DFT results

Mg3Ag6In in P2_1/m was studied in r2SCAN, where its volume equals 18.1 Å³ per atom.
The (100) surface of Gd2Ti4O11 in C2/c (ending in O over Gd, from the bulk band edges) was studied in HSE06, where its surface ionization energy equals 7.78 eV.
barium thiocyanate in C2/c was studied in r2SCAN, where its nearest neighbours (C–N) equals 1.18 Å, its nearest neighbours (C–S) equals 1.63 Å and its nearest neighbours (Ba–N) equals 2.83 Å.
Within r2SCAN, GdCu4Au in F-43m is found to have a log moment slope with log volume of 0.11.
Within r2SCAN, V6MoAl in Amm2 is found to have a wavelength (dip in reflectance) of 520 nm and a reflectance (dip in reflectance) of 52 %.
ScZrPdAu in F-43m was studied in r2SCAN, where its mean Bader charge (Sc) equals 1.63 e, its mean Bader charge (Zr) equals 1.62 e, its mean Bader charge (Pd) equals -1.48 e and its mean Bader charge (Au) equals -1.76 e.
Within r2SCAN, BeGaAlSe4 in I-4 is found to have a mean Bader basin volume (Be) of 2.5 Å³, a mean Bader basin volume (Ga) of 14.3 Å³, a mean Bader basin volume (Al) of 6.3 Å³ and a mean Bader basin volume (Se) of 33.5 Å³.
Tl2FeIrO6 in R-3 was studied in r²SCAN+U, where its net magnetic moment equals 0.00 μB per atom.
Within r2SCAN, CaYbNi4Ge2 in P-6m2 is found to have a reflectance (450 nm) of 45 %, a reflectance (550 nm) of 45 %, a reflectance (633 nm) of 54 % and a reflectance (650 nm) of 56 %.
Within r2SCAN, Fe3Al in P4/mmm is found to have a shear modulus of 45.0 GPa, a Young's modulus of 123 GPa, a Poisson ratio of 0.36, a density of 6.61 g/cm³, a hydrostatic bulk modulus of 151 GPa and a universal anisotropy index of 29. Measurements on Fe3Al (D03, Fm-3m) find a Young's modulus of 141 GPa (298 K). Measurements on Fe3Al (Fm-3m) find a density of 6.7 g/cm³ and a bulk modulus of 144 GPa (single crystal, single-crystal elastic constants).
The (010) surface of Zr2NiS4 in Cm (7.3 Å film) was studied in r²SCAN+rVV10, where its theoretical band gap equals 0.71 eV.
Within r²SCAN + SOC, conduction electrons in AgCdAlTe3 in Cm (remark: The undoped crystal's own electrons and holes change the coefficient by 10 μV/K or more up to 10¹⁸ per cm³ at 900 K, and the second set's often at heavier doping and lower temperature too. Those values hang on the gap, and on giving electrons and holes the same relaxation time. r2SCAN usually makes a gap too narrow. HSE06 gives these bands a gap of 1.22 eV) is found to have a highest power factor over relaxation time (with a coefficient of at least 100 microvolt per K, 300 K) of 1.4 ×10¹⁰ W/(m K² s).
double perovskite lanthanum nickel manganese oxide in P2_1/c was studied in r²SCAN+U, where its energy above hull equals 0.0 meV/atom and its density equals 6.93 g/cm³.
K3NaMo2O8 in P-3m1 was studied in r2SCAN, where its field gradient Vzz (Na) equals -0.79 ×10²¹ V/m², its field gradient's asymmetry (Na) equals 0.00, its quadrupole coupling size (Na) equals 1.99 MHz, its highest NQR line (Na) equals 0.996 MHz, its field gradient Vzz (Mo) equals -5.28 ×10²¹ V/m² and its field gradient's asymmetry (Mo) equals 0.00.
LaYAl2 in P4/mmm was studied in HSE06 (remark: doubtful: it includes the strain energy of another functional's geometry), where its formation energy equals -0.47 eV per atom.
Y2Pt8As in Amm2 was studied in r2SCAN, where its states at the Fermi level equals 0.40 per eV per atom.
glassy Zr0.7Si0.3O2 was studied in r²SCAN+rVV10 (remark: a learned potential made the glass), where its mean Born charge (O) equals -2.28 e, its mean Born charge (Si) equals 3.56 e and its mean Born charge (Zr) equals 4.98 e.
CuAl2AsSe2 in I-4m2 (at 300 K) was studied in r2SCAN, where its lattice thermal conductivity (a) equals 10 W/(m K), its lattice thermal conductivity (b) equals 10 W/(m K) and its lattice thermal conductivity (c) equals 4.8 W/(m K).
Within r²SCAN+U+rVV10, KSrTiBr6 in Cc is found to have an effective density of valence states at 300 K of 3.2e+20 per cm³, a distance to the next valence band of its spin of 0.00 eV and a distance to the valence top of the other spin of 1.02 eV.
Within r2SCAN, the LaCo2Ga5 (110) surface in Immm is found to have a work function of 3.50 eV.
Within r2SCAN, LiScSn2O6 in R3 (+1.2% uniaxial strain along [0001]) is found to have a lowest optical phonon at the zone centre (negative if imaginary) of 168.2 cm⁻¹.
C19H15ClN2O in P-1 was studied in r²SCAN+rVV10, where its electron mass (at 5° from a) equals 3.1 m_e and its electron mass (at 5° from b) equals 14 m_e.
SbSiSe3 in R-3 was studied in r²SCAN+rVV10, where its bulk modulus equals 29 GPa.
Within r²SCAN+rVV10, the CdCl2/In2Se3-oct vdW heterojunction is found to have a binding energy of 10.1 meV/Å², a spacing of 3.39 Å and an interface dipole of -0.0777 eV.